HSE06 + SOC predicts that holes in half-Heusler TiIrAs in F-43m has a maximum power factor per unit relaxation time (PF/τ) for Seebeck magnitudes ≥ 100 μV/K at 300 K of 8.3 ×10¹⁰ W/(m K² s). MACE-MPA-0 (machine-learned potential) predicts that tetragonal silver zinc aluminum telluride (AgZn2AlTe4) in I-42m has a bulk modulus B of 41 GPa. DFT (r2SCAN) predicts that the (0001) surface plane of hexagonal gold niobium sulfide (AuNbS2) in P-6m2 (top layer Au, then S) has an electron work function of 5.16 eV. PET-OMat-S (machine-learned potential) gives trigonal ordered Mg0.25Hg0.5Zn0.25Te in P3m1 (under +2.25% shear between [11-20] and [0001]) a lowest optical phonon frequency at Γ (imaginary shown as negative) of 18.59 1/cm. r2SCAN+rVV10 with HSE06 band edges predicts that ZrB12(100) (Fm-3m)/AlP(110) (F-43m) (remark: this method failed a lab check: a barrier's change between two metals on one substrate) has a barrier height Φ_Bn of 1.00 eV and a barrier height Φ_Bp of 1.27 eV. r2SCAN+rVV10 predicts that HT-clinoenstatite MgSiO3 has a magnetization M of 0.00 Bohr magnetons per atom. hybrid DFT (HSE06) gives cubic barium strontium osmium hydride (BaSrOsH6) in F-43m a bulk modulus B of 49 GPa. r2SCAN+DMFT at 600 K with a fixed double counting, paramagnetic predicts that Fe2AlB2 MAB phase (double counting: fixed, bands: r2scan, kelvin: 600) has a paramagnetic DMFT band gap of 0.0 eV. Experimentally, Fe2AlB2 (Cmmm) has a band gap of 0 eV (metallic, no gap). DFT (r2SCAN) gives trigonal strontium ruthenium osmium oxide (SrRuOsO6) in P312 an average vibrational frequency of the strontium atoms of 121 1/cm, an average vibrational frequency of the ruthenium atoms of 256 1/cm, an average vibrational frequency of the osmium atoms of 182 1/cm and an average vibrational frequency of the oxygen atoms of 440 1/cm. r2SCAN + SOC predicts that electrons in the conduction band of orthorhombic iridium selenide (IrSe2) in Pnma (remark: The undoped crystal's own electrons and holes change the coefficient by 10 μV/K or more up to 10²¹ per cm³ at 300 K, up to 10²¹ at 600 K and up to 10²¹ at 900 K, and the second set's often at heavier doping and lower temperature too. Those values, of which some even have their sign reversed, hang on the overlap, and on giving electrons and holes the same relaxation time. r2SCAN can close a real gap. HSE06 gives these bands no gap) has a Seebeck coefficient S at T = 300 K and doping concentration 1e+18 cm⁻³ of 18 uV/K, a Seebeck coefficient S at T = 300 K and doping concentration 1e+19 cm⁻³ of 18 uV/K, a Seebeck coefficient S at T = 300 K and doping concentration 1e+20 cm⁻³ of 15 uV/K and a Seebeck coefficient S at T = 300 K and doping concentration 1e+21 cm⁻³ of -19 uV/K. DFT (r2SCAN) gives tetragonal In-Mo compound InMo in P4/nmm a cell volume per atom of 18.8 Å^3/atom. r2SCAN+U and HSE06 gives triclinic manganese titanium vanadium oxide (MnTiV2O6) in P1 (remark: signs depend on the cell's orientation) a piezoelectric strain tensor component d11 of 2.2 pC/N, a piezoelectric strain tensor component d12 of -2.9 pC/N, a piezoelectric strain tensor component d13 of 0.4 pC/N, a piezoelectric strain tensor component d14 of 1.6 pC/N, a piezoelectric strain tensor component d15 of -14.4 pC/N and a piezoelectric strain tensor component d16 of -4.6 pC/N. PET-OMat-S (machine-learned potential) gives hexagonal thallium iridium sulfide (TlIrS2) in P6_3/mmc a shear modulus (VRH average) of 21.80 GPa, an E_VRH of 57.94 GPa, an elastic constant C11 of 127.0 GPa, an elastic constant C12 of 48.68 GPa, an elastic constant C13 of 43.12 GPa and an elastic constant C33 of 50.02 GPa. PET-OMAD-S (machine-learned potential) gives triclinic ordered AgHgScTe0.5S2.5 in P1 a lowest optical phonon frequency at Γ (imaginary shown as negative) of 21.53 1/cm. hybrid DFT (HSE06) gives a neutral Cu vacancy (site 4 of 4) in AgCu8In3 in P3m1 (36-atom cell) a near-Fermi-level density of states (DOS, window half-width ≈ 0.4 eV) of 0.262 states/eV per atom. r2SCAN+rVV10 gives the (010) surface plane of monoclinic sodium lithium mercury germanide (NaLiHgGe) in P2_1/m an electron work function of 3.16 eV. DFT (r2SCAN) gives tetragonal calcium magnesium sulfide (Ca4MgS5) in I4/m a crystal density of 2.60 g/cc, an energy relative to the most stable decomposition products of 31 meV/atom and an E_coh per atom of 4.75 eV per atom. r2SCAN and r2SCAN+rVV10 gives cubic silver vanadium selenide (Ag3VSe4) in P-43m (remark: signs depend on the cell's orientation) an ionic part of the EO coefficient r41 of -0.09 pm/V. r2SCAN+rVV10 gives orthorhombic K2NaTaSe2S2 in Fmm2 a theoretical energy gap of 2.26 eV. DFT (r2SCAN) predicts that rhombohedral Y-Co-Cu compound YCo2Cu in R3m has an avg. Bader vol. (Y) of 16.1 Å3, an avg. Bader vol. (Co) of 16.4 Å3 and an avg. Bader vol. (Cu) of 16.9 Å3. DFT (r2SCAN) gives monoclinic lithium cobalt tin sulfide (Li2CoSnS4) in Pc a m*_h,a of 3.5 m₀ and an effective hole mass parallel to b of 8.1 m₀. DFT (r2SCAN) gives tetragonal Mg-Hf-Cu compound MgHfCu2 in P4/mmm a plasma frequency of 5.34 eV, a Fermi velocity v_F (rms) of 6.23 ×10⁵ m/s, a ρ_0 × λ of 11.4 ×10⁻¹⁶ Ω m², a minimum plasma frequency of 5.32 eV, a largest principal value of ω_p of 5.38 eV and a ρλ product along the best axis of 11.3 ×10⁻¹⁶ Ω m². DFT (PBEsol) gives tetragonal Co-In compound CoIn3 in P4_2/mnm (uniaxial strain ε = +0.75% along [110]) (remark: doubtful: the average over energy may be far from the value at the Fermi level itself, and can even change the other way) a near-Fermi-level density of states (DOS, window half-width ≈ 0.4 eV) of 0.433 states/eV per atom. DFT (PBEsol) predicts that rhombohedral yttrium carbide (Y3C) in R-3m has a near-Fermi-level density of states (DOS, window half-width ≈ 0.2 eV) of 1.073 states/eV per atom, a Fermi velocity averaged over the Fermi surface of 1.930 10⁵ m/s, a direction-averaged ω_p of 2.492 eV, an ω_p (basal plane) of 2.418 eV, an intraband plasma frequency ω_p (E ∥ c) of 2.634 eV and a (ρλ)_avg over directions of 18.58 10⁻¹⁶ Ω m². r2SCAN with HSE06 band edges gives a HfC/Si(001) Schottky junction (remark: this method failed a lab check: a barrier's change between two nitrides or other such compounds on Si or Ge) a barrier height Φ_Bn of 0.363 eV and a barrier height Φ_Bp of 0.756 eV. strained cells' levels (r2SCAN, without spin-orbit coupling) predicts that monoclinic Li3Zr3TiNi4In3Pb in Cm (temperature: 300, bands: hse06, carriers: electrons, doping: 19) has an electron deformation potential of 0.2 eV. r2SCAN+rVV10 predicts that orthorhombic gallium tin selenide (Ga2SnSe4) in Cccm has a 4p-projected electron count per Se site in the occupied bands of 4.5 and a centre of gravity of the occupied Se 4p states with respect to the top of the valence band of -2.52 eV. DFT (r2SCAN) predicts that tetragonal Ca-Pt-In compound CaPtIn5 in P4/mmm has a formation enthalpy of -0.50 eV per atom. DFT (PBEsol) predicts that GeZr3C3Sn in Amm2 has a theoretical energy gap of 0.00 eV. DFT (r2SCAN) predicts that the (12-31) surface plane of hexagonal lanthanum manganese copper antimonide (La2Mn3Cu9Sb7) in P-6 has a γ_surf of 0.72 J m⁻². hybrid DFT (HSE06) predicts that Au5As in Amm2 has a theoretical band gap in the presence of spin-orbit coupling of 0.00 eV. dielectric-dependent PBE0 gives an amorphous Nb0.8Tb0.2O2.3/GaN gate stack (remark: a learned potential made the glass; 4f levels left out) a theoretical forbidden gap width of the dielectric of 5.171 eV.